DFT results

Task: estimate the HSE06 result for Li₃Np₃RuS₈ [R3̄m].
Answer: calculated gap of one spin 2.62 eV

Q: What does r2SCAN give for SrPdCuP₂ [I4̄m2]?
A: The field gradient Vzz (Sr) is -0.78 ×10²¹ V/m², the field gradient's asymmetry (Sr) is 0.00, the quadrupole coupling size (Sr) is 5.74 MHz, the highest NQR line (Sr) is 0.957 MHz, the field gradient Vzz (Cu) is 0.44 ×10²¹ V/m² and the field gradient's asymmetry (Cu) is 0.00.

Q: What does PET-MAD-S 1.6 (machine-learned potential) give for Ta₆CN₅ [Amm2]?
A: The shear modulus (Hill average) is 165.5 GPa, the Young's modulus (Hill average) is 412.6 GPa, the Poisson's ratio (Hill average) is 0.247, the longitudinal speed of sound in a polycrystal is 5.935 km/s, the transverse speed of sound in a polycrystal is 3.441 km/s and the elastic Debye temperature is 502.8 K.

Q: What does r2SCAN give for Mn₃Rh₄Sn [I4/mmm]?
A: The volume is 14.6 Å³/atom.

Q: What does TASK give for Sr₃ZnO₄ [I4̄2m]?
A: The hole mass (harmonic mean over directions) is 3.668 m_e.

Task: estimate the r2SCAN result for AsP₂O₇ [P1].
Answer: hole Frohlich coupling 7.49 and mean longitudinal polar phonon 68 meV

Task: estimate the r2SCAN+rVV10 result for non-crystalline Sb₀.₅₇Te₀.₂₈Se₀.₁₅ (remark: a learned potential made the glass; this method failed its lab check; its conductivities tend to be low).
Answer: Allen-Feldman thermal conductivity at 300 K 0.164 W/(m K) and thermal diffusivity at 300 K 0.134 mm²/s

Task: estimate the r2SCAN+rVV10 result for BS (boron monosulfide) [R3m].
Answer: bulk modulus 61 GPa
Experimentally, BS (rhombohedral r-BS, R-3m) has a bulk modulus of 42.2 GPa (powder, 300 K, synchrotron X-ray diffraction in diamond anvil cell).

Q: What does r2SCAN give for MgTa₂O₆ (magnesium tantalate) [Pmn2₁]?
A: The strongest Raman line is 169 cm-1, the strongest Raman line percent of area is 16, the strongest Raman line efficiency is 170 ×10⁻⁹ per cm per sr, the total Raman efficiency is 1100 ×10⁻⁹ per cm per sr and the mean electronic permittivity is 4.83.

Q: What does r2SCAN give for BaAlF6 [R-3m]?
A: The shear modulus is 24.0 GPa, the Young's modulus is 63.7 GPa, the Poisson ratio is 0.33, the density is 4.27 g/cm³, the hydrostatic bulk modulus is 61.4 GPa and the universal anisotropy index is 0.89.

Q: What does r2SCAN+rVV10 with HSE06 band edges give for Si incorporated on the Al sublattice (Si_Al) in AuAlTe₂ [Ibam]?
A: The unpaired electrons (charge +1) is 0.00 and the unpaired electrons (charge 0) is 1.

Task: estimate the r2SCAN result for MoMn2B4 [Immm].
Answer: mean Bader charge (Mo) 1.06 e, mean Bader charge (Mn) 0.72 e and mean Bader charge (B) -0.63 e

Task: estimate the r2SCAN with HSE06 band edges result for Nb incorporated on the Si sublattice (Nb_Si) in Mg₂Si₂AsP₃ [C2].
Answer: unpaired electrons (charge +1) 0.00, unpaired electrons (charge 0) 1 and unpaired electrons (charge -1) 2

Q: What does r2SCAN+rVV10 shifted to the HSE06 gap give for CsPuH2Cl8 [P-1]?
A: The calculated onset above band gap is 0.36 eV, the onset of direct absorption at 10 per μm is 2.89 eV, the direct absorption at 589 nm is 0.00 per μm and the efficiency of an ideal solar cell 0.5 μm thick by direct absorption is 8.3 %.

Task: estimate the r2SCAN+U result for BaCoP₂O₇ [P1̄].
Answer: volume 13.1 Å³/atom
Experiment gives it a volume of 12.73 Å³/atom (diffraction).

Q: What does r2SCAN+rVV10 give for CsPuP₂S₇ [P2₁/c]?
A: The magnetisation is 0.20 T.